DFT results

compound & space group & case & method & result & measured \\
\hline
BaAlGeH & P3m1 & - & GGA-PBEsol & average volume per atom 20.6 Å³/atom & volume = 21.32 Å³/atom (300 K, diffraction) \\
MgRuGe & I4mm & - & r²SCAN & average volume per atom 15.2 Å³/atom & - \\
KAgZnS$_{2}$ & I$\bar{4}$m2 & - & r²SCAN & density ρ 4.14 g cm⁻³; energy relative to the most stable decomposition products 109 meV/atom; cohesive energy E$_{c}$ 3.00 eV/atom & - \\
hcp Zn & - & - & r²SCAN & compression modulus 81 GPa & bulk modulus = 69.4 GPa (hcp, polycrystal, 293 K) \\
o-LiMnO$_{2}$ & - & - & r²SCAN+U & density ρ 4.23 g cm⁻³; energy relative to the most stable decomposition products 10 meV/atom & density = 4.2 g/cm³ (orthorhombic) \\
CaTm$_{2}$O$_{4}$ & Pnma & - & HSE & density ρ 7.90 g cm⁻³; energy relative to the most stable decomposition products 49 meV/atom & - \\
Tl$_{2}$Pb(SeO$_{4}$)$_{2}$ & R$\bar{3}$m & - & r²SCAN+rVV10 & shear modulus of elasticity 14 GPa; Young modulus 39 GPa & - \\
TlBiF4 & P4/mmm & - & r²SCAN & density ρ 7.70 g cm⁻³; cohesive energy E$_{c}$ 3.67 eV/atom & - \\
Zr$_{2}$Ni$_{3}$Si & P6$_{3}$/mmc & compare: mixture & GGA-PBEsol & PBEsol equilibrium volume 13.76 Å³/atom; PBEsol formation energy -0.695 eV/atom & - \\
Cs$_{2}$CuAuF$_{8}$ & Immm & - & HSE & calculated bandgap energy 3.49 eV & - \\
CsFe3O4 & I-42d & - & r²SCAN+U & density ρ 3.55 g cm⁻³; energy relative to the most stable decomposition products 93 meV/atom & - \\
Cr$_{2}$ReO$_{6}$ & P4$_{2}$/mnm & transition: Curie & PBE force theorem & Curie–Weiss temperature from the magnetic force theorem -247 K & - \\